First-principles data

When C8H9ClO2 (space group #62) is calculated with r2SCAN+rVV10, the electron effective mass me* along the c direction is 2.5 mₑ and the electron mass parallel to the a-axis is 3.9 mₑ.
We ran HSE06 on ordered PbSe0.5Te0.5 (space group #31) and found that its calculated Eg (direct) is 0.905 eV. Measurements on PbSe0.5Te0.5 (alloy, Fm-3m) find a band gap of 0.3 eV (300 K, optical gap).
We ran r2SCAN on TiCuSn (space group P63mc) and found that its EFG tensor eigenvalue Vzz for Ti is -5.38 ×10²¹ V/m², its asymmetry parameter η of the Ti EFG tensor is 0.04, its absolute value of the nuclear quadrupole coupling constant of titanium is 32.2 MHz, its highest zero-field quadrupole resonance frequency of the Ti nuclei is 6.89 MHz, its EFG tensor eigenvalue Vzz for Cu is -0.38 ×10²¹ V/m² and its asymmetry parameter η of the Cu EFG tensor is 0.19.
We ran r2SCAN+rVV10 on the B2 TiTc (111)/fcc Ag (111) interface and found that its interface separation energy is 2.81 J/m2, its shortest distance across the interface is 2.69 Å and its work function difference (TiTc minus Ag) is -0.261 eV.